Computed values

TiPt6Pd (P4/mmm, #123), at 10 GPa
functional: hybrid DFT (HSE06)
softest optical mode frequency at q = 0 (negative if unstable): 92.30 cm^-1

amorphous Si83H10N7 at 2.344 g/cm³
functional: r²SCAN+rVV10
remark: a learned potential made the glass; this method failed its lab check; its conductivities tend to be low
AF thermal conductivity at 600 K: 0.751 W/(m K)

PtInS4 (P3)
functional: r²SCAN+rVV10
mass per unit volume: 5.38 g/cm^3
E_hull (compound itself excluded from the hull): 42 meV per atom
atomisation energy per atom: 4.01 eV per atom
density of states at the Fermi energy: 0.02 per eV per atom

CaFeO2I (C2/m, #12)
functional: r²SCAN+U
average volume of calcium atoms by Bader partitioning: 13.8 Å^3
average volume of iron atoms by Bader partitioning: 8.9 Å^3
average volume of oxygen atoms by Bader partitioning: 14.7 Å^3
average volume of iodine atoms by Bader partitioning: 53.1 Å^3

RhNi2Zn3 (P4/mmm, #123)
functional: hybrid DFT (HSE06)
average DOS within approximately ±0.2 eV of the Fermi level: 0.238 states/eV per atom

Cu2ZrSn2S5 (C2/m, #12)
functional: DFT (r2SCAN)
mean net atomic charge of Cu from Bader analysis: 0.47 e
mean net atomic charge of Zr from Bader analysis: 2.13 e
mean net atomic charge of Sn from Bader analysis: 1.16 e
mean net atomic charge of S from Bader analysis: -1.08 e

K4Pu2Br9 (P-3c1, #165)
functional: r²SCAN+U
calculated energy gap: 0.29 eV

LiInPaCl6 (P-31c)
functional: r²SCAN+rVV10
average volume of lithium atoms by Bader partitioning: 3.7 Å^3
average volume of indium atoms by Bader partitioning: 30.9 Å^3
average volume of protactinium atoms by Bader partitioning: 19.7 Å^3
average volume of chlorine atoms by Bader partitioning: 34.3 Å^3

Ni7Pt5 (Pmmm, #47)
functional: DFT (r2SCAN)
volume dependence of the magnetic moment, ∂ln m/∂ln V: 0.68
inverse volume compressibility: 228 GPa

AgNbO3 (Cmcm, #63)
functional: r²SCAN with spin–orbit coupling
VB spin splitting: 0.00 meV
spin-splitting coefficient α_VB: 0.00 eV Å
CB spin splitting: 0.00 meV
CB spin-splitting coefficient α: 0.00 eV Å

Ra2PtO2 (I4/mmm, #139)
functional: DFT (r2SCAN)
volume: 22.0 Å3/atom

Gd2BiO2 (I4/mmm)
functional: DFT-PBEsol
cell parameter a: 3.871 angstrom
lattice parameter c: 13.48 angstrom
mass per unit volume: 9.133 g/cm^3
avg. NN distance r_NN: 2.501 angstrom
separation of the closest pair of atoms: 2.243 angstrom
measured: a = 3.918 Å (powder)

ordered Hf0.2Ti0.8C (I4/m, #87), Va(C) (q = 0) center (next to 1 Hf and 5 Ti), 40-atom supercell, referenced to the pure elements
functional: PET-MAD-S 1.6 (machine-learned potential)
energy of formation: 0.68 eV

Na3GaB4O9 (P21/m, #11)
functional: DFT (r2SCAN)
average electron effective mass: 0.60 m_0

Pd2PtAl6 (P4/mmm, #123)
functional: r²SCAN, for the best-conducting or the mean polarisation
remark: above a zero of ε1 at 2.84 eV that is too damped to count
lowest plasmon energy for the most conductive or the average polarisation: 16.79 eV

Zr3Pd12Ag (P4/mmm, #123)
functional: DFT (r2SCAN)
mean ε2 over 800–2500 nm (interband only, no Drude term): 18

Sc4In3N7 (R3m, #160), -1.5% strain applied along the [0001] axis
functional: DFT (r2SCAN)
remark: without LO-TO splitting
highest optical phonon frequency at Γ: 649 cm^-1

Zr2W3Si (310) (P4332, #212)
functional: DFT (r2SCAN)
work function φ: 3.76 eV

Ba2TeSe2 (I4/mmm, #139)
functional: r²SCAN with spin–orbit coupling
thermopower S (undoped, c direction, 900 K): -606 μV/K

SrZnSi (P63/mmc)
functional: DFT (r2SCAN)
λ at the reflectance dip: 440 nm
reflectivity at the dip: 29 %

FeRhPdCu (F-43m, #216)
functional: DFT (r2SCAN)
ε_1 at 633 nm: -2.0
Im(ε) at 633 nm: 40

amorphous Al2O3, F(O) center, site-averaged, E_F at the VBM, chemical potentials referenced to molecular F2 and O2
functional: hybrid DFT (HSE06)
remark: this method failed its lab check; a learned potential made the glass; the carrier often lies away from the defect
defect formation enthalpy in charge state -1: 6.84 eV

HfZrPtTe6 (Cm, #8)
functional: LAK
remark: doubtful: it includes the strain energy of another functional's geometry
ΔH_f: -0.67 eV per atom

CoNi15Ge4 (P4/mmm, #123)
functional: DFT (r2SCAN)
Co 3d partial density of states at the Fermi level per eV per Co atom: 0.59
Ni 3d partial density of states at the Fermi level per eV per Ni atom: 0.63
Ge 4s partial density of states at the Fermi level per eV per Ge atom: 0.013
Ge 4p partial density of states at the Fermi level per eV per Ge atom: 0.091